{"compound": "HfNbGa", "space_group": "P4/nmm, no. 129", "method": "r2SCAN", "energy above hull [meV/atom]": 32, "cohesive energy [eV/atom]": 5.66, "states at Fermi level [per eV per atom]": 0.73, "unenhanced Sommerfeld coefficient [mJ/(mol K²)]": 5.16, "density [g/cm³]": 10.22, "formation energy with spin-orbit coupling [eV/atom]": -0.445}
{"compound": "Mg2ZnMnO4", "space_group": "I-42m", "method": "r2SCAN+U", "isochoric heat capacity (50 K) [J/(mol K)]": 20.0, "isochoric heat capacity (100 K) [J/(mol K)]": 56.8, "isochoric heat capacity (200 K) [J/(mol K)]": 118.4, "isochoric heat capacity (298 K) [J/(mol K)]": 152.8, "isochoric heat capacity (600 K) [J/(mol K)]": 185.6, "isochoric heat capacity (1000 K) [J/(mol K)]": 194.4}
{"compound": "Ag2HgSnTeS3", "space_group": "Cm, no. 8", "method": "r2SCAN+rVV10", "vibrational entropy (50 K) [J/(mol K)]": 85.6, "vibrational entropy (100 K) [J/(mol K)]": 164.0, "vibrational entropy (200 K) [J/(mol K)]": 274.4, "vibrational entropy (298 K) [J/(mol K)]": 347.2, "vibrational entropy (600 K) [J/(mol K)]": 482.4, "vibrational entropy (1000 K) [J/(mol K)]": 583.2}
{"compound": "ZnGa2S4", "space_group": "P-42m, no. 111", "method": "r2SCAN", "isochoric heat capacity (50 K) [J/(mol K)]": 37.1, "isochoric heat capacity (100 K) [J/(mol K)]": 84.0, "isochoric heat capacity (200 K) [J/(mol K)]": 136.5, "isochoric heat capacity (298 K) [J/(mol K)]": 155.4, "isochoric heat capacity (600 K) [J/(mol K)]": 169.4, "isochoric heat capacity (1000 K) [J/(mol K)]": 172.9, "measured": "ZnGa2S4 (phase not stated): heat capacity 164.6 J/(mol K) (300 K, smoothed values)"}
{"compound": "orthorhombic RuB2", "system": "+2.25% shear strain between [001] and [100]", "method": "PBEsol+DMFT", "electronic heat capacity coefficient γ [mJ/(mol K²)]": 1.446, "measured": "RuB2 (Pmmn): Sommerfeld coefficient 1.65 mJ/(mol K²) (from 0.085 to 3 K, from the heat capacity, on a polycrystal)"}
{"compound": "PdGa2Al8", "space_group": "C2/m, no. 12", "method": "r2SCAN", "energy above hull [meV/atom]": 100, "cohesive energy [eV/atom]": 3.60, "states at Fermi level [per eV per atom]": 0.33, "unenhanced Sommerfeld coefficient [mJ/(mol K²)]": 8.6, "density [g/cm³]": 4.41}
{"compound": "Y3AlTiS7", "space_group": "P63, no. 173", "method": "r2SCAN", "vibrational entropy (50 K) [J/(mol K)]": 26, "vibrational entropy (100 K) [J/(mol K)]": 96, "vibrational entropy (200 K) [J/(mol K)]": 233, "vibrational entropy (298 K) [J/(mol K)]": 335, "vibrational entropy (600 K) [J/(mol K)]": 532, "vibrational entropy (1000 K) [J/(mol K)]": 682}
{"compound": "CaCuP", "space_group": "P63/mmc, no. 194", "method": "r2SCAN", "vibrational entropy (50 K) [J/(mol K)]": 5.4, "vibrational entropy (100 K) [J/(mol K)]": 24.9, "vibrational entropy (200 K) [J/(mol K)]": 62.1, "vibrational entropy (298 K) [J/(mol K)]": 88.5, "vibrational entropy (600 K) [J/(mol K)]": 138.6, "vibrational entropy (1000 K) [J/(mol K)]": 176.4}